Table 3. Electron affinity of some elements
Element	EA (eV)
tantalum	0.33
xenon	unbound
titanium	0.076